chalcopyrite As2CdGe, (100)-plane biaxial strain: -3.6%
functional: B3LYP
theoretical E_g^dir: 0.728 eV
measured: unstrained As2CdGe (I-42d): band gap 0.53 eV (0 K)

CdPb5S3Te3 [P3m1]
functional: r²SCANh
theoretical E_g^dir: 0.857 eV
median of the energy distribution of optical transitions: 2.993 eV

Br3La [Cmcm], with the lattice vectors of NdBr3
functional: rev-vdW-DF2
theoretical E_g^dir: 2.761 eV
measured: unstrained Br3La (P63/m): optical gap 5.4 eV (10 K, synchrotron luminescence excitation spectra)

CaMg2S3 [P-3m1]
functional: OFR2
theoretical E_g^dir: 3.636 eV